Computed values

NdNi4Cd in F-43m by DFT (PBEsol) -> atomic volume 14.1 Å³/atom
γ-InSe in R3m, rhombohedral by r2SCAN+D3(BJ) -> atomic volume 29.6 Å³/atom
hexagonal SrErZn4 in P6/mmm, hexagonal by r2SCAN meta-GGA -> atomic volume 21.9 Å³/atom
tetragonal MgTiO3 in P4mm, tetragonal by DFT-LDA -> atomic volume 11.6 Å³/atom [lab value: MgTiO3 (R-3): volume 10.26 Å³/atom (diffraction)]
tetragonal Ti2PtZn in I4/mmm, tetragonal by r2SCAN meta-GGA -> atomic volume 15.4 Å³/atom
trigonal PbGe in P3m1, trigonal by HSE06 hybrid DFT -> atomic volume 31.7 Å³/atom
hexagonal CsSc18As12Te9 in P-62m, hexagonal by r2SCAN+rVV10 -> atomic volume 25.8 Å³/atom
hexagonal LaCuSi in P-6m2, hexagonal by r2SCAN meta-GGA -> atomic volume 21.4 Å³/atom [lab value: LaCuSi (P63/mmc): volume 21.41 Å³/atom (diffraction)]